UB2O6 (C2/c): theory against experiment

Volume. Experiment gives 12.85 Å³/atom (diffraction). Calculations give 13.22 Å³/atom with MACE-MPA-0+D3(BJ) (machine-learned potential), 12.61 Å³/atom with HSE06+D3, 12.63 Å³/atom with r²SCAN+D3(BJ), 13.03 Å³/atom with DFT-r2SCAN, 13.06 Å³/atom with DFT-PBEsol, 12.67 Å³/atom with PBEsol+U+D4, 12.65 Å³/atom with r²SCAN+D4, 12.44 Å³/atom with r²SCAN+rVV10, 13.09 Å³/atom with r²SCAN+U and 12.89 Å³/atom with rVV10.

Formation energy. Experiment gives -2543 kJ/mol, or -2.928 eV/atom (formation enthalpy, 298.15 K, reaction calorimetry). Calculations give -2.825 eV/atom with HSE06+D3, -2.886 eV/atom with r²SCAN+rVV10, -2.871 eV/atom with r²SCAN+D3(BJ), -2.697 eV/atom with DFT-PBEsol, -2.9 eV/atom with r²SCAN+U, -2.833 eV/atom with rVV10, -2.889 eV/atom with r²SCAN+D4, -2.846 eV/atom with MACE-MPA-0+D3(BJ) (machine-learned potential) and -2.876 eV/atom with DFT-r2SCAN.

Density. In the lab it is 5.1 g/cm³ (calculated from X-ray cell, X-ray diffraction). Calculations give 5.03 g/cm³ with DFT-r2SCAN, 5.01 g/cm³ with r²SCAN+U, 5.196 g/cm³ with r²SCAN+D3(BJ), 5.27 g/cm³ with r²SCAN+rVV10, 5.02 g/cm³ with DFT-PBEsol and 5.2 g/cm³ with HSE06+D3.